Formula & Symmetry & System & Functional & Remark & Result & experimental value \\
\hline
TiCu2Si & P4/mmm & - & r²SCAN & - & (ρλ)_ab 11.23 10⁻¹⁶ Ω m²; out-of-plane (c-axis) ρλ product 10.06 10⁻¹⁶ Ω m² & - \\
Ag$_{6}$O$_{6}$Te & R$\bar{3}$, No. 148 & - & HSE & doubtful: it relaxed to a cell whose proportions differ from the given one's by over 8% & frequency of the lowest Γ-point optical mode (negative values denote imaginary frequencies) 42.86 1/cm & - \\
Al$_{5}$NbW$_{2}$ & I4/mmm, No. 139 & cell parameters taken from Ti$_{2}$NbAl$_{5}$ & r²SCAN & - & C$_{33}$ 237.9 GPa; C$_{44}$ 102.4 GPa; Poisson's ratio ν$_{H}$ in the Hill approximation 0.311 & - \\
HIOPb & Pnma, No. 62 & $\mathrm{V_{O}}$ & r2SCAN with HSE06 band edges & - & E$_{ZPL}$ (hole capture, initial charge -2) 3.25 eV; lattice relaxation energy for hole capture by the -2 charge state 0.67 eV; average vibrational quantum for hole capture by a center of charge -2 36 meV; ΔE$_{b}$ (classical, nonradiative hole capture, q = -2) 2.49 eV; free-to-bound emission peak (radiative hole capture, initial q = -2) 2.58 eV; emission linewidth at 300 K for hole capture by the -2 charge state 0.47 eV & - \\
B$_{4}$Ca$_{2}$Co$_{2}$Ir$_{2}$Rh & Fmmm, No. 69 & - & r²SCAN & - & mean Bader charge on calcium atoms 1.40 e; mean Bader charge on cobalt atoms 0.01 e; mean Bader charge on rhodium atoms -0.75 e; mean Bader charge on iridium atoms -0.86 e; mean Bader charge on boron atoms -0.09 e & - \\
ordered Ba$_{0.5}$Ca$_{1.5}$Au & C2/m, No. 12 & - & r²SCAN & - & nearest-neighbour Ca–Au distance 2.93 Å; nearest-neighbour Ba–Au distance 3.34 Å & - \\
AlCoFeGa & Pmmm, No. 47 & - & r²SCAN & - & reflectance at 450 nm 42 %; reflectance at 550 nm 45 %; reflectance at 633 nm 50 %; reflectance at 650 nm 51 % & - \\
olivine CdLiO$_{4}$P & - & - & r²SCAN & - & V/N 11.6 A^3/atom & CdLiO4P (Pna21): volume 11.54 Å³/atom (diffraction) \\
half-Heusler MnPtSn & - & - & r²SCAN & - & real part of the dielectric function at 633 nm -0.43; imaginary part of the dielectric function at 633 nm 3.9 & - \\
MoNb$_{6}$V & I4/mmm, No. 139 & - & r²SCAN & - & principal EFG component V$_{zz}$ at the V site -0.02 ×10²¹ V/m²; principal EFG component V$_{zz}$ at the Mo site -1.47 ×10²¹ V/m²; asymmetry parameter η of the Mo EFG tensor 0.00; absolute value of the nuclear quadrupole coupling constant of molybdenum 0.782 MHz; position of the highest-frequency peak in the molybdenum NQR spectrum 0.235 MHz & - \\
Ga$_{3}$LaMn & I$\bar{4}$m2, No. 119 & - & r²SCAN & - & reflectance at 450 nm 54 %; reflectance at 550 nm 52 %; reflectance at 633 nm 55 %; reflectance at 650 nm 55 % & - \\
PdGeO4 & C2/m & O vacancy, site 4i at 0.11 0 0.38 & DD-RSH-CAM & further charges may be stable & transition level ε(+2/+1) measured from the VBM 0.53 eV; transition level ε(+2/+1) measured down from the CBM 3.55 eV; transition level ε(+1/0) measured from the VBM 2.45 eV; transition level ε(+1/0) measured down from the CBM 1.63 eV & - \\
AgCoF$_{6}$Ni & C2/c, No. 15 & - & r2SCAN+U & - & average atomic basin volume of silver from Bader analysis 19.1 Å^3; average atomic basin volume of nickel from Bader analysis 8.9 Å^3; average atomic basin volume of cobalt from Bader analysis 7.5 Å^3; average atomic basin volume of fluorine from Bader analysis 13.9 Å^3 & - \\
C$_{2}$H$_{10}$Li$_{2}$N$_{2}$O$_{8}$S$_{2}$ & C2/c, No. 15 & electrons & HSE06 with spin–orbit coupling & - & Seebeck coefficient S at T = 900 K and doping concentration 1e+18 cm⁻³ -640 μV/K; Seebeck coefficient S at T = 900 K and doping concentration 1e+19 cm⁻³ -442 μV/K; Seebeck coefficient S at T = 900 K and doping concentration 1e+20 cm⁻³ -247 μV/K; Seebeck coefficient S at T = 900 K and doping concentration 1e+21 cm⁻³ -80 μV/K & - \\
Tb6Mn23 & Fm-3m & - & r²SCAN & 4f levels left out & theoretical band gap E$_{g}$ 0.00 eV & - \\
CuTiZn & P$\bar{6}$2m, No. 189 & - & r²SCAN & - & plasma frequency 2.83 eV; square root of the mean-square Fermi velocity 2.94 ×10⁵ m/s; resistivity–mean free path product (ρλ) 20.0 ×10⁻¹⁶ Ω m²; lowest Drude plasma frequency 1.80 eV; maximum plasma frequency 4.18 eV; product of resistivity and electron mean free path along the most favourable axis 10.0 ×10⁻¹⁶ Ω m² & - \\